Simulation summary

Within AMSET in r2SCAN with spin-orbit coupling, AgAlTe2 in P-4m2 (temperature: 300, carriers: holes, doping: 19) is found to have a hole mobility at 300 K (AMSET) of 165 cm² V⁻¹ s⁻¹ and an AMSET-predicted Seebeck coefficient α at n_h = 10¹⁹ cm⁻³ and T = 300 K of 197 μV K⁻¹.
When B2 Li2 Se5 (C2/c) is measured, the volume is 18.25 Å³/atom (diffraction). B2 Li2 Se5 in Cmcm, no. 63 was studied in DFT-PBE, where its atomic volume equals 24 Å^3/atom.
Within DFT (r2SCAN), Be1 P2 Rh2 in P4_2/nmc, no. 137 is found to have an atomic volume of 15 Å^3/atom.
CsTlF4 in P4/mmm was studied in DFT-PBE, where its magnetic moment per atom equals 0.0 μB per atom.
Within DFT (r2SCAN), C4 Ni1 Sc3 in Immm, no. 71 is found to have a density of 4.52 g/cc, an E_hull (compound itself excluded from the hull) of -11 meV/atom, a cohesive energy E_c of 6.44 eV per atom and a DOS at E_F of 0.21 per eV per atom.
LiCaFeAs2 in Cmc21 was studied in DFT (r2SCAN), where its effective hole mass m_h* along the direction of largest mass equals 4.81 m0, its splitting between the top two valence bands at the VBM equals 0.03 eV, its minimum energy separation to the next conduction band for states near the CBM equals 0.12 eV, its closest approach in energy of the top valence band to the next lower band around the VBM equals 0.00 eV, its magnitude of the exchange splitting of the conduction band edge equals 0.00 eV and its splitting between the spin-up and spin-down valence band maxima equals 0.00 eV.
Ca1 O8 Th1 V2 in I-4m2, no. 119 was studied in DFT (r2SCAN), where its calculated VBM–CBM gap equals 3.4 eV.
Au1 Bi1 Sr1 in P-6m2, no. 187 was studied in DFT (r2SCAN), where its shear modulus G equals 17 GPa and its Young's modulus E equals 44 GPa.